vdW-DF-C09 predicts that B_{Ge} in monoclinic HfGeO4 (hafnium germanate) in #15 (substitution level 1/4) has a calculated largest spacing between adjacent energy levels near the Fermi level of 3.602 eV and a calculated ε(lowest unoccupied) − ε(highest occupied) of 0.000 eV. HSEsol gives neutral v_{O} (next to 5 Mg and 1 Zn) in tetragonal Mg6VZnO8 in #123 (32-site supercell) a calculated largest spacing between adjacent energy levels near the Fermi level of 1.874 eV, a calculated ε(lowest unoccupied) − ε(highest occupied) of 1.874 eV, a total spin moment per cell of 6 μ_B and a highest spin magnetic moment among all atomic sites of 2.367 μ_B. MN15 gives neutral V_{K} (site 1 of 2) in monoclinic KFeSSe in #3 (48-site supercell) (remark: doubtful: the k-mesh, or the interpolation on it, may be too coarse) a calculated largest spacing between adjacent energy levels near the Fermi level of 1.880 eV and a total spin moment per cell of 1 μ_B. PBE0@PBE predicts that rhombohedral Ca2NBr (calcium nitride bromide) in #166 has a calculated largest spacing between adjacent energy levels near the Fermi level of 4.458 eV and a calculated ε(lowest unoccupied) − ε(highest occupied) of 4.458 eV. hybrid DFT (HSE06) predicts that CuGaW2O8 in C2/c has a calculated largest spacing between adjacent energy levels near the Fermi level of 2.111 eV and a calculated ε(lowest unoccupied) − ε(highest occupied) of 2.111 eV. TM predicts that monoclinic Mg3Nb2O7F in #8 (pair arrangement: intermediate) has a calculated largest spacing between adjacent energy levels near the Fermi level of 2.860 eV and a calculated ε(lowest unoccupied) − ε(highest occupied) of 0.000 eV. DFT (LDA) predicts that Te_{Br} (site 2 of 2) in rhombohedral Tl2InBiBr6 in #146 (substitution level 1/18) has a calculated largest spacing between adjacent energy levels near the Fermi level of 0.746 eV and a calculated ε(lowest unoccupied) − ε(highest occupied) of 0.000 eV. Experiment gives undoped LaPO4 (P21/c) an optical gap of 8.0 eV (host exciton creation energy near 10 K). DFT (LDA) predicts that neutral O_{i} in hexagonal LaPO4 (lanthanum phosphate) in #180 (36-site supercell) has a calculated largest spacing between adjacent energy levels near the Fermi level of 4.409 eV and a calculated ε(lowest unoccupied) − ε(highest occupied) of 4.409 eV. Measurements on undoped CeO2 (Fm-3m) find a band gap of 3.2 eV (approximate value). hybrid DFT (HSE06) gives Lu_{Ce} in ceria (CeO2) in #225 (substitution level 1/16) a calculated largest spacing between adjacent energy levels near the Fermi level of 3.439 eV and a calculated ε(lowest unoccupied) − ε(highest occupied) of 0.000 eV. hybrid DFT (HSE06) gives tetragonal Sc6ZnSnN8 in #111 a calculated largest spacing between adjacent energy levels near the Fermi level of 2.708 eV and a calculated ε(lowest unoccupied) − ε(highest occupied) of 2.708 eV. AM05 predicts that pyrite-type SiN2 has a calculated largest spacing between adjacent energy levels near the Fermi level of 5.153 eV and a calculated ε(lowest unoccupied) − ε(highest occupied) of 5.153 eV. RS-DDH predicts that InSiTe3 in P-31m has a calculated largest spacing between adjacent energy levels near the Fermi level of 0.922 eV and a calculated ε(lowest unoccupied) − ε(highest occupied) of 0.922 eV. hybrid DFT (HSE06) gives neutral V_{Hg} in rhombohedral ZrHgS2 in #166 (28-site supercell) a calculated largest spacing between adjacent energy levels near the Fermi level of 0.277 eV and a calculated ε(lowest unoccupied) − ε(highest occupied) of 0.277 eV. DFT (r2SCAN) predicts that tetragonal Cs2MoOBr5 in #107 has a calculated largest spacing between adjacent energy levels near the Fermi level of 1.384 eV and a calculated ε(lowest unoccupied) − ε(highest occupied) of 1.384 eV. DD-r2SCANH predicts that a neutral Se vacancy (site 1 of 5) in Cd8S3Se5 in P3m1 (48-atom cell) has a calculated largest spacing between adjacent energy levels near the Fermi level of 2.149 eV and a calculated ε(lowest unoccupied) − ε(highest occupied) of 2.149 eV. DFT (r2SCAN) gives I_{S} (site 4 of 4) in rhombohedral Cd5ZnS6 in #146 (substitution level 1/12) a calculated largest spacing between adjacent energy levels near the Fermi level of 1.554 eV and a calculated ε(lowest unoccupied) − ε(highest occupied) of 0.000 eV. HSE12 predicts that neutral Hg_{Zn} (site 2 of 2) in monoclinic MgHg3Zn2S6 in #8 (36-site supercell) has a calculated largest spacing between adjacent energy levels near the Fermi level of 2.104 eV and a calculated ε(lowest unoccupied) − ε(highest occupied) of 2.104 eV. AM05 gives In_{Cu} in delafossite copper aluminum oxide in #166 (substitution level 1/7) a calculated largest spacing between adjacent energy levels near the Fermi level of 0.905 eV and a calculated ε(lowest unoccupied) − ε(highest occupied) of 0.905 eV. DFT-PBEsol predicts that Cl substituting for Se (next to 2 Ac, 3 Rb and 1 Y) in Rb2AcYSe4 in P2/m (1 in 16) has a calculated largest spacing between adjacent energy levels near the Fermi level of 2.025 eV and a calculated ε(lowest unoccupied) − ε(highest occupied) of 0.000 eV. When undoped Hf3N4 (I-43d) is measured, the band gap is 2.05 eV (soft X-ray absorption and emission spectroscopy). hybrid DFT (HSE06) gives W_{Hf} in cubic hafnium(IV) nitride (substitution level 1/12) a calculated largest spacing between adjacent energy levels near the Fermi level of 0.818 eV and a calculated ε(lowest unoccupied) − ε(highest occupied) of 0.447 eV. In the lab, undoped Bi2Se2Te (alloy, R-3m) shows a band gap of 0.25 eV (ARPES at 10-80 K). r2SCAN+rVV10 gives Ru_{Bi} in skippenite (Bi2Se2Te) (substitution level 1/14) (remark: doubtful) a calculated largest spacing between adjacent energy levels near the Fermi level of 0.557 eV and a calculated ε(lowest unoccupied) − ε(highest occupied) of 0.000 eV. In experiments on undoped BaTiO3 (tetragonal, P4mm), the band gap is 3.2 eV (approximate). SCAN predicts that Cd_{Ti} in rhombohedral barium titanate (substitution level 1/7) has a calculated largest spacing between adjacent energy levels near the Fermi level of 2.834 eV and a calculated ε(lowest unoccupied) − ε(highest occupied) of 0.000 eV. CAM-B3LYP predicts that triclinic ordered PbSn4Se2.5Te2.5 in #1 (remark: doubtful) has a calculated largest spacing between adjacent energy levels near the Fermi level of 3.212 eV and a calculated ε(lowest unoccupied) − ε(highest occupied) of 3.212 eV. hybrid DFT (HSE06) gives monoclinic BaI2O6 in #15 a calculated largest spacing between adjacent energy levels near the Fermi level of 5.013 eV and a calculated ε(lowest unoccupied) − ε(highest occupied) of 5.013 eV.